First-principles data

## B3N2As (I-4m2), +1.6% biaxial strain in the (001) plane
HSE06 results
calculated band gap: 1.82 eV

## LiISe3 (P63)
PBEsol+D3 results
hole mass (harmonic mean over directions): 0.746 m_e

## α-tin, +3% (001) biaxial strain
PBEsol results
volume: 35.8 Å³ per atom
lab value: unstrained Sn (Fd-3m): volume = 34.19 Å³/atom (diffraction)

## hexagonal lanthana, -1% [11-20] uniaxial strain
SCAN results
calculated band gap: 4.21 eV
lab value: unstrained La2O3 (P-3m1): band gap = 6.0 eV

## HgZn2SeTe2 (I-4m2)
PBEsol results
calculated band gap: 0.16 eV

## Nb2O5 (niobium(V) oxide) (Pbam)
HSE06 results
electronic permittivity: 5.62
lowest optical vibration at Γ: -108 cm⁻¹
highest vibration at Γ, with the longitudinal shift: 978 cm⁻¹

## NaZr2Te3 (R3m)
PBEsol results
density: 6.38 g/cm³
states at Fermi level: 0.59 per eV per atom

## Sr2InTaO6 (R-3)
r2SCAN results
volume: 13.4 Å³ per atom
lab value: Sr2InTaO6 (C2/m): volume = 13.61 Å³/atom (diffraction)